wurtzite BP, -3.6% isotropic strain within the (11-20) plane by rSCAN => average volume per atom 10.9 Å^3/atom; vs experiment: unstrained BP (F-43m): volume 11.68 Å³/atom (diffraction)